First-principles data

At the r²SCAN level, InCa4GeN2 [Amm2] shows an interband ε_2 at 3 eV of 11 and an interband ε_2 at 5 eV of 5.3.
According to HSE06, LiNaTeO4 [I-4] (uniaxially strained by +0.8% along [110]) (remark: without LO-TO splitting) has a highest Γ-point phonon frequency of 817 cm^-1.
According to r2SCAN+U+rVV10, PtMn3O8 [R-3m] has a bulk/shear modulus ratio of 1.58, a longitudinal sound velocity v_L of 4.86 km/s, a transverse wave speed c_T of 2.85 km/s, an average elastic wave velocity v_m of 3.16 km/s, a θ_D of 425 K and a minimum phonon thermal conductivity of 1.2 W/m-K.
At the r²SCAN level, BaSi4O9 [P321] shows an E_hull of 30 meV atom⁻¹, a cohesive energy per atom of 6.39 eV atom⁻¹ and a ρ of 3.98 g/cm3.
According to PBEsol, a (001) slab of SnPdS [P2_13] (t_film = 9.2 Å) has an E_vac − E_VBM of 4.98 eV.
At the r2SCAN+U level, VTiO3 [R3c] shows a vibrational free energy F_vib at T = 50 K of 69 meV atom⁻¹, a vibrational free energy F_vib at T = 100 K of 69 meV atom⁻¹, a vibrational free energy F_vib at T = 200 K of 62 meV atom⁻¹, a vibrational free energy F_vib at T = 298 K of 49 meV atom⁻¹, a vibrational free energy F_vib at T = 600 K of -26 meV atom⁻¹ and a vibrational free energy F_vib at T = 1000 K of -182 meV atom⁻¹.
At the r2SCAN+rVV10 level, Fm-3m BaS(100) on Imma Ca3GeO(121), fit 3 shows a work of separation of 0.601 J m⁻², a shortest distance across the interface of 2.82 Å and an interface dipole potential step ΔV of -0.327 eV.
According to r2SCAN+rVV10, Bi2MgEuBa [Cmc2_1] has a Eu local moment of 6.91 μB.
At the a dielectric-dependent hybrid + spin-orbit coupling level, the LaxY1−xScO3 (x = 0.5)/KxAg1−xTaO3 (x = 0.5) interface (substrate: SrTiO3(001)) (remark: this method failed a lab check: barrier for electrons) shows a ΔE_c (K0.5Ag0.5TaO3 relative to La0.5Y0.5ScO3) of -2.540 eV.
According to r²SCAN, the (110) surface of Mn3AuN [Pm-3m] (ending in MnAuN over 2 Mn and, on the other side, ending in 2 Mn over MnAuN) has an average surface energy of the two slab faces of 1.84 J m⁻² and a directionally averaged mean tensile surface stress f of 0.9 N/m.
According to r2SCAN+rVV10 shifted to the HSE06 gap, C11H20Cl3NO3 [P2_1] has a photon energy at which the direct absorption coefficient reaches 1 μm⁻¹ of 5.91 eV, a theoretical optical absorption onset relative to E_g of 0.13 eV, a photon energy at which the direct absorption coefficient reaches 10 μm⁻¹ of 6.41 eV, a direct optical absorption coefficient α at λ = 589 nm of 0.00 per μm and an ideal solar cell efficiency for a 0.5 μm thick absorber with direct absorption only of 0.0 %.
According to r2SCAN + spin-orbit coupling, electrons in Hf2TiPd4As4 [Pm] (remark: The undoped crystal's own electrons and holes change the coefficient by 10 μV/K or more up to 10²⁰ per cm³ at 300 K, up to 10²¹ at 600 K and up to 10²¹ at 900 K, and the second set's often at heavier doping and lower temperature too. Those values, of which some even have their sign reversed, hang on the overlap, and on giving electrons and holes the same relaxation time. r2SCAN can close a real gap. HSE06 gives these bands no gap) has a highest power factor normalised by the relaxation time at 300 K of 3.1 ×10¹⁰ W/(m K² s), a highest power factor normalised by the relaxation time at 600 K of 4.8 ×10¹⁰ W/(m K² s) and a highest power factor normalised by the relaxation time at 900 K of 2.2 ×10¹⁰ W/(m K² s).
At the r²SCAN level, AmFr2O4 [I4/mmm] shows a V/N of 21.5 Å³/atom.
At the PBEsol level, wurtzite BP (uniaxially strained by -3.6% along [0001]) (remark: without LO-TO splitting) shows a highest Γ-point phonon frequency of 849 cm^-1. Measurements on unstrained BP (zinc blende, F-43m) find a highest zone-centre phonon of 794 cm⁻¹ (300 K, Raman scattering).
At the r2SCAN + spin-orbit coupling level, AuTeI [P2_1/c] (remark: The undoped crystal's own electrons and holes change the coefficient by 10 μV/K or more up to 10¹⁸ per cm³ at 600 K and up to 10¹⁹ at 900 K, and the second set's often at heavier doping and lower temperature too. Those values hang on the gap, and on giving electrons and holes the same relaxation time. r2SCAN usually makes a gap too narrow. HSE06 gives these bands a gap of 1.15 eV) shows a 600 K intrinsic carrier concentration of 6.4e+16 cm⁻³ and a 900 K intrinsic carrier concentration of 2.4e+18 cm⁻³.
At the MACE-MPA-0 (machine-learned potential) level, Zr2Sc [I4/mmm] shows a lowest zone-centre optic mode frequency (negative when imaginary) of 90.79 cm^-1.